First-principles data

| Compound | Symmetry | Case | Method | Remark | Result | experiment |
|---|---|---|---|---|---|---|
| Li2Cu2O9S2 | P42/m | - | r2SCAN+U | - | d_NN(S–O) 1.46 angstrom; d_NN(Li–O) 1.90 angstrom; d_NN(Cu–O) 1.93 angstrom | - |
| weberite-type La3TaO7 | Cmcm | (011) surface, ending in O over 2 O, from the bulk band edges | HSE06 | - | VBM depth below vacuum 6.62 eV | - |
| Ba2Pd6SiAs | R-3m | - | r2SCAN | - | modulus of rigidity (G) 24.9 GPa; elastic modulus 68.5 GPa; Poisson coefficient 0.38; density 7.91 g/cm3; B 93.9 GPa; universal anisotropy index A^U 1.3 | - |
| α-W2ZrO8 | - | - | rev-vdW-DF2 | - | mean atomic volume 17.9 Å3/atom | volume = 17.44 Å³/atom (diffraction) |
| ZnSO4 | Pnma | Mg replacing Zn, in the growth that favours it most | r2SCAN with HSE06 band edges | By its imaginary polar vibration the perfect crystal would distort at 0 K, and these numbers are for the undistorted form | formation energy for E_F in the middle of the band gap -0.07 eV | - |
| Sc3In2Al | P4/mmm | neutral Sc-on-In antisite, 24-atom cell | r2SCAN | - | average outward breathing displacement of the defect's nearest neighbours 0.026 angstrom; max. displacement of host atoms 0.045 angstrom | - |
| interface of BiAlO3 with NaTaO3, strained to NaTaO3 (001) | - | - | a dielectric-dependent hybrid + spin-orbit coupling | - | hole barrier from BiAlO3 into NaTaO3 0.627 eV; theoretical band gap E_g of BiAlO3 2.861 eV; theoretical band gap E_g of NaTaO3 4.481 eV | - |
| Pd9CaSr2 | R-3m | - | r2SCAN | - | DOS(E_F) 0.81 per eV per atom | - |
| Pt3Hf2Sc | Pmmn | - | r2SCAN | - | average volume of scandium atoms by Bader partitioning 10.5 Å³; average volume of hafnium atoms by Bader partitioning 12.9 Å³; average volume of platinum atoms by Bader partitioning 25.0 Å³ | - |
| Pd3TeS3Se2 | P3m1 | on the lattice of Pt3TeS3Se2 | r2SCAN+D3(BJ) | without LO-TO splitting | highest-frequency Γ mode without LO–TO splitting 289 cm-1 | - |
| a-Ta0.6Sm0.4O2.1 on a GaN substrate | - | - | dielectric-dependent PBE0 | a learned potential made the glass; 4f levels left out | theoretical energy gap of the insulator 5.773 eV | - |
| Ta3Ti | Fm-3m | - | EAM (force field) | - | speed of sound (longitudinal, polycrystalline) 4.186 km s⁻¹; v_t (polycrystal) 2.082 km s⁻¹; Debye temperature from elastic constants 265.9 K | - |
| Mg2GeSiP4 | I-4 | - | DSH | - | theoretical energy gap 2.26 eV | - |
| Sr3SeS2 | P-3m1 | - | r2SCAN+rVV10 | - | energy above the convex hull 5 meV/atom; atomization energy per atom 4.90 eV atom⁻¹; density 3.98 g/cm3 | - |
| MgPt5 | Cmmm | - | r2SCAN | - | density of states at the Fermi level with spin-orbit coupling 0.77 per eV per atom; atomization energy per atom with SOC 4.99 eV atom⁻¹ | - |
| Ga3InN4 | Cm | In(3d) photoemission peak, reference: indium, in space group 139 | r2SCAN | - | binding energy below the valence band edge 442.99 eV; shift in binding energy -0.91 eV; ΔBE (initial-state contribution) -2.10 eV; core-level shift due to final-state effects 1.19 eV | - |
| IrMo3Ta6 | P21/m | - | r2SCAN | - | DOS(E_F) 0.51 per eV per atom | - |
| AgCuGe4P6 | Cm | - | HSE06 | - | CuGe2P3–AgGe2P3 mixing energy (Imm2 endmembers as reference) 8.018 meV/atom | - |
| NbCoNiAl | F-43m | - | HSE06 | - | theoretical energy gap 0.00 eV | - |
| La3CuZn2CdSi2 | Amm2 | on the lattice of Sc3CuZn2CdSi2 | r2SCAN | - | theoretical energy gap 0.00 eV | - |
| scheelite YLiF4 | - | - | r2SCAN | - | main component V_zz of the EFG tensor at F -3.20 ×10²¹ V/m²; F quadrupolar asymmetry parameter η_Q 0.39 | - |
| NiGa0.267Al0.733 | Pm-3m | chemically disordered alloy | r2SCAN | - | average Ni–Al nearest-neighbor distance 2.48 angstrom; average Ni–Ga nearest-neighbor distance 2.48 angstrom | - |
| Bi2Ag2O2SeS | P4mm | mobile electrons | r2SCAN + spin-orbit coupling | The undoped crystal's own electrons and holes change the coefficient by 10 μV/K or more up to 10¹⁸ per cm³ at 600 K and up to 10¹⁹ at 900 K, and the second set's often at heavier doping and lower temperature too. Those values hang on the gap, and on giving electrons and holes the same relaxation time. r2SCAN usually makes a gap too narrow. HSE06 gives these bands a gap of 0.92 eV | 900 K Seebeck coefficient when doped to 1e+18 carriers per cubic centimeter -198 μV K⁻¹; 900 K Seebeck coefficient when doped to 1e+19 carriers per cubic centimeter -274 μV K⁻¹; 900 K Seebeck coefficient when doped to 1e+20 carriers per cubic centimeter -144 μV K⁻¹ | - |
| TiNiO3 | P1 | - | r2SCAN+U | - | energy above the convex hull 15 meV/atom; density 5.06 g/cm3 | TiNiO3 (R-3): density = 5.097 g/cm³ |